Thermal expansion at 300 K, by material and method

### corundum-type Ti2O3 (R-3c)
| source | value | notes |
|---|---|---|
| r2SCAN+rVV10, quasi-harmonic to first order | 5.8 10⁻⁶/K | calculated |
| a learned potential, quasi-harmonic to first order, on a structure that the potential relaxed and DFT didn't | 5.1 10⁻⁶/K | calculated |
| r2SCAN+rVV10, fully quasi-harmonic | 5.9 10⁻⁶/K | calculated |
| measured | 26 10⁻⁶/K | along c, 283 to 333 K |
| measured | -5.8 10⁻⁶/K | along a, 283 to 333 K |

### merwinite (Ca3MgSi2O8)
| source | value | notes |
|---|---|---|
| r2SCAN | 10.8 10⁻⁶/K | calculated |
| a learned potential, quasi-harmonic to first order, on a structure that the potential relaxed and DFT didn't | 8.2 10⁻⁶/K | calculated |
| r2SCAN, quasi-harmonic to first order | 10.4 10⁻⁶/K | calculated |
| measured | 13.4 10⁻⁶/K | merwinite, 273 to 1473 K |

### CrBO3 (R-3c)
| source | value | notes |
|---|---|---|
| r2SCAN, quasi-harmonic to first order | 4.8 10⁻⁶/K | calculated |
| r2SCAN | 4.9 10⁻⁶/K | calculated |
| measured | 6 10⁻⁶/K | powder, 295 to 903 K, high-temperature X-ray diffraction |

### AlB2-type MgB2
| source | value | notes |
|---|---|---|
| r2SCAN, quasi-harmonic to first order | 8.5 10⁻⁶/K | calculated |
| PBEsol | 8.231 10⁻⁶/K | calculated |
| PBEsol, quasi-harmonic to first order | 8.6 10⁻⁶/K | calculated |
| r2SCAN | 8.8 10⁻⁶/K | calculated |
| LDA | 7.828 10⁻⁶/K | calculated |
| PET-OMAD-S (machine-learned potential) | 5.21 10⁻⁶/K | calculated |
| measured | 8.1 10⁻⁶/K | - |
| measured | 8.3 10⁻⁶/K | 298 K, approximate value |

### pyrite-type MnSe2 (Pa-3)
| source | value | notes |
|---|---|---|
| r2SCAN, quasi-harmonic to first order | 12.5 10⁻⁶/K | calculated |
| r2SCAN | 13.2 10⁻⁶/K | calculated |
| measured | 20 10⁻⁶/K | pyrite, 346 to 795 K, lattice constant vs temperature |

### C15 ZrCr2
| source | value | notes |
|---|---|---|
| PET-OMAD-S (machine-learned potential) | 8.48 10⁻⁶/K | calculated |
| PBEsol | 6.149 10⁻⁶/K | calculated |
| r2SCAN | 6.401 10⁻⁶/K | calculated |
| measured | 10.3 10⁻⁶/K | 298 to 1073 K, high-temperature X-ray diffraction |

### monticellite (CaMgSiO4) (Pnma)
| source | value | notes |
|---|---|---|
| r2SCAN | 9.5 10⁻⁶/K | calculated |
| a learned potential, quasi-harmonic to first order, on a structure that the potential relaxed and DFT didn't | 9 10⁻⁶/K | calculated |
| r2SCAN, quasi-harmonic to first order | 9.2 10⁻⁶/K | calculated |
| measured | 10.8 10⁻⁶/K | monticellite |
| measured | 12.8 10⁻⁶/K | monticellite, 273 to 1473 K |

### face-centered cubic Th
| source | value | notes |
|---|---|---|
| r2SCAN, quasi-harmonic to first order | 12 10⁻⁶/K | calculated |
| r2SCAN | 12.5 10⁻⁶/K | calculated |
| measured | 11.5 10⁻⁶/K | α (fcc), 303 to 373 K |
| measured | 12.5 10⁻⁶/K | α (fcc) |
| measured | 12 10⁻⁶/K | at STP |
| measured | 11 10⁻⁶/K | fcc, 273 to 373 K |

### rock-salt TaC (Fm-3m)
| source | value | notes |
|---|---|---|
| LDA | 5.199 10⁻⁶/K | calculated |
| PBE | 5.973 10⁻⁶/K | calculated |
| r2SCAN, quasi-harmonic to first order | 6 10⁻⁶/K | calculated |
| r2SCAN | 6.2 10⁻⁶/K | calculated |
| PET-OMAD-S (machine-learned potential) | 6.095 10⁻⁶/K | calculated |
| PBEsol | 5.17 10⁻⁶/K | calculated |
| measured | 6.5 10⁻⁶/K | ceramic, 298 to 1273 K |
| measured | 6.7 10⁻⁶/K | ceramic, mean up to this temperature |
| measured | 6.3 10⁻⁶/K | fcc |

### 1T-PtS2 (P-3m1)
| source | value | notes |
|---|---|---|
| r2SCAN+rVV10 | 11 10⁻⁶/K | calculated |
| measured | 37 10⁻⁶/K | Cd(OH)2 type, powder, along c, 293 to 523 K, high-temperature X-ray diffraction |

### Gd3Ga5O12 (Ia-3d)
| source | value | notes |
|---|---|---|
| r2SCAN | 7.1 10⁻⁶/K | calculated |
| measured | 9.2 10⁻⁶/K | garnet, bulk |
| measured | 7.24 10⁻⁶/K | 300 K |
| measured | 8 10⁻⁶/K | garnet |
| measured | 7.5 10⁻⁶/K | 295 K |

### hexagonal VB2
| source | value | notes |
|---|---|---|
| PBEsol | 5.38 10⁻⁶/K | calculated |
| PET-OMAD-S (machine-learned potential) | 5.216 10⁻⁶/K | calculated |
| PBE | 5.782 10⁻⁶/K | calculated |
| r2SCAN | 6.1 10⁻⁶/K | calculated |
| r2SCAN, quasi-harmonic to first order | 6 10⁻⁶/K | calculated |
| measured | 7.5 10⁻⁶/K | AlB2 type |

### chalcopyrite CuGaSe2 (I-42d)
| source | value | notes |
|---|---|---|
| r2SCAN | 8.975 10⁻⁶/K | calculated |
| PBEsol | 7.777 10⁻⁶/K | calculated |
| PET-OMAD-S (machine-learned potential) | 8.129 10⁻⁶/K | calculated |
| measured | 5.2 10⁻⁶/K | along c, 295 K |
| measured | 5 10⁻⁶/K | chalcopyrite, along c |
| measured | 13 10⁻⁶/K | chalcopyrite, along a |

### Mg2Pb (Fm-3m)
| source | value | notes |
|---|---|---|
| PET-OMAD-S (machine-learned potential) | 25.38 10⁻⁶/K | calculated |
| PBEsol | 19.15 10⁻⁶/K | calculated |
| measured | 21.5 10⁻⁶/K | 298 K |

### FeB-type TiSi (Pnma)
| source | value | notes |
|---|---|---|
| first-order quasi-harmonic phonons in HSE06 (with r2SCAN's k-mesh correction) | 7.5 10⁻⁶/K | calculated |
| r2SCAN | 7.9 10⁻⁶/K | calculated |
| r2SCAN, quasi-harmonic to first order | 8 10⁻⁶/K | calculated |
| PBEsol | 7.658 10⁻⁶/K | calculated |
| PET-OMAD-S (machine-learned potential) | 8.441 10⁻⁶/K | calculated |
| fully quasi-harmonic phonons in HSE06 (with r2SCAN's k-mesh correction) | 7.7 10⁻⁶/K | calculated |
| measured | 8.8 10⁻⁶/K | 293 to 643 K |
| measured | 8.82 10⁻⁶/K | orthorhombic |

### C40 TaSi2
| source | value | notes |
|---|---|---|
| r2SCAN | 7.2 10⁻⁶/K | calculated |
| measured | 8.8 10⁻⁶/K | 298 K |